DFT results

r²SCAN+U+rVV10 gives KCaTiBr6 [C2/c] an effective density of states in the valence band at 300 K of 2.2e+20 cm⁻³, a separation of the two highest valence bands in the VBM spin channel of 0.00 eV and an energy offset to the valence-band maximum of the other spin channel of 1.10 eV.
r²SCAN+rVV10 predicts that TaRu2Al [I-4m2] has a formation energy of -0.43 eV per atom.
GGA-PBEsol gives CaAuAs [P63mc] (cell parameters taken from CaAuSb) an average nearest-neighbor distance ⟨d_NN⟩ of 2.864 Å and a mean distance d_avg of the 3 nearest atoms from the As site of 2.707 Å.
HSE06+D3 gives a sheet of Hf2S3Te [C2/m] (3 layers) an average nearest-neighbor distance ⟨d_NN⟩ of 2.583 Å, an out-of-plane distance between the outermost atoms of 15.96 Å and an average interlayer distance d of 6.341 Å.
r²SCAN + spin-orbit coupling predicts that mobile holes (h⁺) in TlBr2 [Pnna] has a maximum PF/τ at 300 K of 6.8 ×10¹⁰ W/(m K² s), a maximum PF/τ at 600 K of 7.4 ×10¹⁰ W/(m K² s) and a maximum PF/τ at 900 K of 6.9 ×10¹⁰ W/(m K² s).
vdW-DF3-opt1 predicts that H5NCl2 [Imm2] has a lowest q = 0 optical phonon frequency ν_opt (minus sign if imaginary) of 91.53 cm⁻¹.
r²SCAN+rVV10 with HSE06 band edges predicts that antimony on the gallium site in GaAlSb2 [R3m] (at the defect's most favorable μ limit) (remark: further charges may be stable) has a midgap formation energy of 1.54 eV.
r²SCAN gives Pa2TeS [R-3m] a μ_0M of 0.12 T and a spin polarization at E_F of -1 %.
r²SCAN with HSE06 band edges gives a substitutional nitrogen impurity at the oxygen site in anatase (TiO2) (at the defect's most favorable μ limit) (remark: further charges may be stable) a formation energy at the VBM for charge state +3 of -2.99 eV, a formation energy at the VBM for charge state +2 of -1.20 eV, a formation energy at the VBM for charge state 0 of 2.52 eV and a formation energy at the VBM for charge state -1 of 4.18 eV.
r²SCAN+U gives Na4NiTeO6 [P-1] (T = 300 K) a lattice thermal conductivity along the a axis of 3.2 W m⁻¹ K⁻¹, a phonon thermal conductivity along b of 2.2 W m⁻¹ K⁻¹ and a phonon thermal conductivity parallel to c of 2.5 W m⁻¹ K⁻¹.
r²SCAN gives Pd3PtPb4 [Pm] (remark: doubtful: two programs disagree under PBEsol) a lattice parameter a of 6.468 Å and a unit cell dimension c of 6.496 Å.
HSE gives WMo2Se2S4 [P-6m2] a theoretical band gap of 1.01 eV.
r²SCAN predicts that high-pressure clinoenstatite (MgSiO3) [C2/c] has a ratio of bulk to shear moduli (K/G) of 1.44, a v_l of 8.41 km/s, a shear wave velocity of 5.05 km/s, an average acoustic velocity of 5.58 km/s, a Debye temp. of 769 K and a minimum lattice thermal conductivity of 2.2 W m⁻¹ K⁻¹. In the lab, MgSiO3 (Pbca) shows a mean speed of sound of 5.376 km/s (measured elastic constants). In the lab, MgSiO3 (enstatite, Pbca) shows a Debye temperature of 731 K (298 K, from elastic constants, from room-temperature elastic moduli). In the lab, MgSiO3 (perovskite, Pnma) shows a longitudinal speed of sound of 10.94 km/s (298 K, isotropic average) and a transverse speed of sound of 6.69 km/s (298 K).
r²SCAN predicts that Mg4ZrPt5 [P4/mmm] has a 4d-projected electron count per Zr site in the occupied bands of 3.0, a centroid of the occupied Zr 4d PDOS (E_F = 0) of -2.90 eV, a 5d-projected electron count per Pt site in the occupied bands of 9.3 and a centroid of the occupied Pt 5d PDOS (E_F = 0) of -3.56 eV.
r²SCAN with HSE06 band edges gives nitrogen on the boron site in Sr2CaBN3 [P4/mmm] (remark: further charges may be stable) a charge-state transition level (0/−1) referenced to the VBM of 1.39 eV and a charge-state transition level (0/−1) under the CBM of 0.31 eV.
r²SCAN gives Ta2Nb2CN [P3m1] (under biaxial strain of -1% in the (0001) plane) a DOS within ~0.2 eV of E_F of 0.384 states/eV per atom, an energy difference ΔE with respect to the unstrained lattice of 4.118 meV/atom and a mean in-plane normal stress in the tension-positive convention of -4.858 GPa.
r²SCAN predicts that BaAu(HF2)F4 [P-1] has a theoretical lowest direct bandgap including spin-orbit interaction of 2.97 eV.
r²SCAN predicts that Ti3SnN2 [P63/mmc] has an unscreened Drude ħω_p of 3.73 eV, an unscreened plasma energy (minimum over polarisation directions) of 3.64 eV, an energy of the lowest-lying plasmon of 15.05 eV, a plasmonic figure of merit −ε′/ε″ at 633 nm of 0.37, a solar absorptance of an opaque sample of 36 % and a visible light transmittance of a 10 nm film of 24 %.
r²SCAN+U+rVV10 predicts that alpha-CrF4 [P42/mnm] has a B_0 of 36 GPa.
r²SCAN gives In3PO7 [R3m] a theoretical lowest direct bandgap of 2.719 eV.
r²SCAN predicts that Y3Cu4Zn2 [C2/m] has a hyperbolic spectral bandwidth Δ(ħω) of 0.00 eV and an avg. Im ε_inter for λ from 800 to 2500 nm of 40.
r²SCAN gives CuAu6Zn2 [P42/mnm] a 400–700 nm absorption cross section per volume of a sphere in water in the small-particle limit of 28 μm²/μm³ and a 700–1350 nm absorption cross section per volume of a sphere in water in the small-particle limit of 1.2 μm²/μm³.
HSE06 + spin-orbit coupling predicts that negative charge carriers (e⁻) in Zn2SnGeP4 [I-4] has a highest power factor normalised by the relaxation time at 300 K with a Seebeck coefficient of magnitude no less than 100 microvolts per K of 17 ×10¹⁰ W/(m K² s).
SevenNet-0 (machine-learned potential) predicts that In2Ga2AsP3 [R3m] (2 GPa) has a lowest q = 0 optical phonon frequency ν_opt (minus sign if imaginary) of 21.26 cm⁻¹.